First-principles data

When CoFe<sub>5</sub>Mn<sub>2</sub> in No. 107 is calculated with DFT-r2SCAN (remark: doubtful), the atomic volume is 12 Å³ per atom. When CoBiTeO<sub>6</sub> in No. 163 is calculated with r2SCAN+U, the atomic volume is 12 Å³ per atom. When Fe<sub>2</sub>Mn<sub>2</sub>Sr<sub>6</sub>O<sub>13</sub> in No. 123 is calculated with DFT-r2SCAN, the atomic volume is 13 Å³ per atom. When ZnPb<sub>2</sub>S<sub>3</sub> in No. 63 is calculated with DFT-HSE06, the atomic volume is 24 Å³ per atom. When Ti2Ag3Al3 in Pmmm is calculated with DFT-r2SCAN, the atomic volume is 16 Å³ per atom. We ran DFT-PBEsol on Al<sub>2</sub>Ga<sub>3</sub>In<sub>2</sub>P<sub>7</sub> in No. 160 (-1.5% axial strain in the [1-100] direction) and found that its atomic volume is 21 Å³ per atom. When HgAg<sub>2</sub>SiSTe<sub>3</sub> in No. 8 is calculated with DFT (LDA), the atomic volume is 28 Å³ per atom. We ran SevenNet-l3i5 (machine-learned potential) on In<sub>2</sub>AlLaO<sub>6</sub> in No. 148 and found that its atomic volume is 14 Å³ per atom. When Sc2GeSi in P21/m is calculated with DFT-r2SCAN, the atomic volume is 19 Å³ per atom. We ran DFT-r2SCAN on U2SbTe in P4/mmm and found that its atomic volume is 32 Å³ per atom. We ran DFT (LDA) on LiNaSe in No. 129 and found that its atomic volume is 19 Å³ per atom. When chalcocyanite (CuSO<sub>4</sub>) is calculated with AM05, the atomic volume is 12 Å³ per atom. As measured, CuSO4 (Pnma) has a volume of 11.30 Å³/atom (diffraction).